{"formula": "HfSiO4", "sg": "Cmmm", "xc": "SevenNet-l3i5 (machine-learned potential)", "volume per atom [Å³ per atom]": 10, "experiment": "HfSiO4 (I41/amd): volume = 10.73 Å³/atom (diffraction)"}
{"formula": "Nb3ZrS5Te3", "sg": "P3m1", "xc": "BEEF-vdW", "volume per atom [Å³ per atom]": 24}
{"formula": "CsAgCl4", "sg": "C2/c", "xc": "r²SCAN+rVV10", "volume per atom [Å³ per atom]": 29}
{"formula": "ordered AlSb0.5As0.5", "sg": "P-4m2", "xc": "r²SCAN+rVV10", "volume per atom [Å³ per atom]": 26}
{"formula": "Zr0.938V0.062O2", "sg": "P2_1/c", "case": "disordered solid solution", "xc": "DFT-r2SCAN", "volume per atom [Å³ per atom]": 12}
{"formula": "BaGa2Se4", "sg": "Cccm", "case": "(010)-plane biaxial strain: +1.5%", "xc": "DFT-PBEsol", "volume per atom [Å³ per atom]": 29}
{"formula": "Cu2CdSiS4", "sg": "Pmn2_1", "xc": "DFT-r2SCAN", "volume per atom [Å³ per atom]": 19, "experiment": "volume = 19.24 Å³/atom (diffraction)"}
{"formula": "vacancy-ordered double perovskite Cs2SnBr6", "sg": "Fm-3m", "xc": "DFT-r2SCAN", "volume per atom [Å³ per atom]": 37}
{"formula": "TiCr5", "sg": "C2/m", "case": "-0.8% biaxial strain in the (010) plane", "xc": "DFT-r2SCAN", "volume per atom [Å³ per atom]": 12}
{"formula": "K3Fe2Br8", "sg": "P-1", "xc": "r²SCAN+U+rVV10", "volume per atom [Å³ per atom]": 33}
{"formula": "Co3GeAl2", "sg": "P4/mmm", "xc": "DFT-HSE06", "volume per atom [Å³ per atom]": 12}
{"formula": "RbVSbI6", "sg": "P312", "xc": "r²SCAN+U+rVV10", "volume per atom [Å³ per atom]": 43}
{"formula": "antiperovskite Lu3InN", "sg": "Pm-3m", "xc": "DFT-r2SCAN", "volume per atom [Å³ per atom]": 20, "experiment": "volume = 20.39 Å³/atom (diffraction)"}
{"formula": "Ba4Zn3AgGe4", "sg": "I-42m", "xc": "BEEF-vdW", "volume per atom [Å³ per atom]": 28}
{"formula": "ordered Cd0.5Zn0.5Ag", "sg": "C2/m", "xc": "PET-OMat-S (machine-learned potential)", "remark": "doubtful: it relaxed to a cell whose proportions differ from the given one's by over 8%", "volume per atom [Å³ per atom]": 18}
{"formula": "K2ScNpS4", "sg": "P2/m", "xc": "r²SCAN+rVV10", "volume per atom [Å³ per atom]": 25}
{"formula": "InVO4", "sg": "P2_1", "xc": "DFT-r2SCAN", "volume per atom [Å³ per atom]": 11, "experiment": "InVO4 (Cmcm): volume = 13.53 Å³/atom (diffraction)"}
{"formula": "Li3TlU2Se6", "sg": "C2/m", "xc": "r²SCAN+rVV10", "volume per atom [Å³ per atom]": 25}
{"formula": "K2MgMnBr6", "sg": "P21/c", "xc": "r²SCAN+U+rVV10", "volume per atom [Å³ per atom]": 28}
{"formula": "C30H18", "sg": "C2/c", "case": "at 8 GPa", "xc": "r²SCAN+D3(BJ)", "volume per atom [Å³ per atom]": 8, "experiment": "C30H18 (C2/c) at ambient pressure: volume = 10.65 Å³/atom (296 K, diffraction)"}
{"formula": "LiRu2Cu", "sg": "P-3m1", "xc": "r²SCAN+rVV10", "volume per atom [Å³ per atom]": 14}
{"formula": "Ca2Ga2O5", "sg": "Ima2", "xc": "r²SCANh", "volume per atom [Å³ per atom]": 12}
{"formula": "ZnMn2SiS5", "sg": "Cmm2", "xc": "r²SCAN+rVV10", "volume per atom [Å³ per atom]": 21}
{"formula": "Cs3AuSi4", "sg": "Pmmn", "xc": "DFT-r2SCAN", "volume per atom [Å³ per atom]": 35}
{"formula": "Sc4MgRu3", "sg": "P4/mmm", "xc": "DFT-r2SCAN", "volume per atom [Å³ per atom]": 18}
{"formula": "2H-SiC", "sg": "P63mc", "case": "+0.8% biaxial strain in the (11-20) plane", "xc": "DFT-PBEsol", "volume per atom [Å³ per atom]": 10, "experiment": "unstrained SiC (P63mc): volume = 10.34 Å³/atom (diffraction)"}
{"formula": "ordered Sr2.5Ca0.5Sn5", "sg": "Amm2", "xc": "DFT-r2SCAN", "volume per atom [Å³ per atom]": 31}
{"formula": "PbSn2Se3", "sg": "P2_1/m", "xc": "PET-OMat-S (machine-learned potential)", "volume per atom [Å³ per atom]": 29}
{"formula": "SrGa2PaI8", "sg": "P2/m", "xc": "r²SCAN+rVV10", "volume per atom [Å³ per atom]": 43}
{"formula": "CaHfCu4Al2", "sg": "P-6m2", "xc": "DFT-r2SCAN", "volume per atom [Å³ per atom]": 16}
{"formula": "HfTe5", "sg": "Cmcm", "case": "uniaxially strained by +3% along [001]", "xc": "rev-vdW-DF2", "volume per atom [Å³ per atom]": 34, "experiment": "unstrained HfTe5 (Cmcm): volume = 32.95 Å³/atom (diffraction)"}
{"formula": "BSeCl", "sg": "Amm2", "case": "uniaxially strained by -1% along [010]", "xc": "DFT (LDA)", "volume per atom [Å³ per atom]": 22}